DFT results

r2SCAN gives hcp Ta (P63/mmc) a near-Fermi-level density of states (DOS, window half-width ≈ 0.2 eV) of 1.249 states/eV per atom and a relative total energy (Cccm phase taken as zero) of 207.9 meV per atom.
r2SCAN+U predicts that Ruddlesden–Popper SrLa$_2$Fe$_2$O$_7$ (I4/mmm, No. 139) has a conduction-band effective mass of 11.00 mₑ.
r2SCAN predicts that Ni$_3$Rh$_2$ (I4/mmm, No. 139) has an unscreened plasma frequency of 6.77 eV, a root-mean-square Fermi velocity of 4.85 ×10⁵ m/s, an electrical resistivity times electron MFP of 6.09 ×10⁻¹⁶ Ω m², a plasma frequency along the direction where it is lowest of 5.79 eV, an ω$_p$,max of 7.21 eV and a resistivity × MFP along the best axis of 5.17 ×10⁻¹⁶ Ω m².
r2SCAN+U gives Ba2FeSnO6 (P4/mmm) (remark: metallic, and in good metals electrons carry most of the heat) a B/G of 1.58, a longitudinal wave speed c$_L$ of 6.44 km/s, a transverse sound velocity of 3.78 km/s, a v$_m$ of 4.19 km/s, a θ$_{Debye}$ of 526 K and a minimum lattice contribution to the thermal conductivity of 1.4 W/(m·K).
PBE0 gives yttrium iron garnet (Y$_3$Fe$_5$O$_{12}$) an isotropic modulus of rigidity of 79.0 GPa, an E$_{iso}$ of 204 GPa, an isotropic Poisson's ratio of 0.294, an elastic stiffness constant C$_{11}$ of 271 GPa, an elastic stiffness constant C$_{12}$ of 112 GPa and an elastic stiffness constant C$_{13}$ of 112 GPa. In experiments on it, the shear modulus is 77.4 GPa (garnet, 298 K, Hill average of single-crystal stiffnesses), the Young's modulus is 200.5 GPa (polycrystal, 295 K), the Poisson's ratio is 0.294 (garnet, 293 K, Hill average of single-crystal elastic constants, ultrasonic pulse), the C11 is 269 GPa (single crystal) and the C12 is 107.7 GPa (garnet, single crystal, 298 K).
r2SCAN predicts that AcScIrO6 (P312) has an electron DOS effective mass of 17 mₑ, an effective density of states in the conduction band at room temperature of 1.7e+21 per cm³, a ΔE to next CB (same spin) of 0.03 eV, a hole effective mass of 4.5 mₑ, a valence band DOS mass of 4.1 mₑ and an effective density of states in the valence band at room temperature of 2.1e+20 per cm³.
r2SCAN gives Sc$_2$ZnIn$_3$ (Fmmm, No. 69) (remark: metallic, and in good metals electrons carry most of the heat) a B/G of 1.66, a longitudinal wave speed c$_L$ of 4.57 km/s, a transverse sound velocity of 2.64 km/s, a v$_m$ of 2.93 km/s, a θ$_{Debye}$ of 315 K and a minimum lattice contribution to the thermal conductivity of 0.71 W/(m·K).
r2SCAN+rVV10 predicts that Al$_2$GeTe (I-42d, No. 122) (at a temperature of 300 K) has a cubic anharmonic force as a percentage of the harmonic force at classical thermal displacements of 18, a four-phonon share of heat-carrying phonon scattering in per cent of 10 and a wave-like tunneling share of κ$_L$ in percent of 1.
r2SCAN predicts that Zn$_3$Ga$_7$ (C2/m, No. 12) has a hyperbolic spectral bandwidth Δ(ħω) of 0.00 eV and a mean imaginary dielectric constant ε₂ due to interband transitions at wavelengths of 800 to 2500 nm of 86.
r2SCAN predicts that Ta$_4$AlC$_3$ MAX phase has an unscreened plasma frequency of 3.55 eV, a root-mean-square Fermi velocity of 5.00 ×10⁵ m/s, an electrical resistivity times electron MFP of 20.5 ×10⁻¹⁶ Ω m², a plasma frequency along the direction where it is lowest of 2.22 eV, an ω$_p$,max of 4.05 eV and a resistivity × MFP along the best axis of 15.9 ×10⁻¹⁶ Ω m².
r2SCAN+rVV10 predicts that Ba$_2$O (P4/nmm, No. 129) has a bulk modulus of 19 GPa.
r2SCAN predicts that Zr$_5$SnSi$_2$ (I4/mcm, No. 140) (remark: metallic, and in good metals electrons carry most of the heat) has a B/G of 1.73, a longitudinal wave speed c$_L$ of 5.81 km/s, a transverse sound velocity of 3.32 km/s, a v$_m$ of 3.69 km/s, a θ$_{Debye}$ of 402 K and a minimum lattice contribution to the thermal conductivity of 0.93 W/(m·K).
r2SCAN+U predicts that Fe$_4$OF$_6$ (C2/c, No. 15) has a linear pressure coefficient of E$_g$ of 9.8 meV/GPa, a calculated bandgap volume deformation potential α$_V$ of -1.13 eV, a calculated V(∂E$_g$^dir/∂V) of -1.19 eV, a logarithmic derivative of the magnetic moment with respect to volume of 0.06 and a hydrostatic bulk modulus of 116 GPa.
r2SCAN + SOC gives RbLiY2Se4 (Cmcm) a spin splitting of the valence band of 0.00 meV, a linear-in-k valence-band spin-splitting parameter of 0.00 eV Å, a conduction-band spin splitting of 0.00 meV and a conduction-band spin-splitting coefficient α of 0.00 eV Å.
HSE06, without spin-orbit coupling gives DySiO (R-3m) (remark: 4f levels left out) a calculated photodiode band gap of 1.16 eV.
r2SCAN gives the (021) surface of Y2Ga7 (C2/m) an E$_{surf}$ of 0.84 J/m2.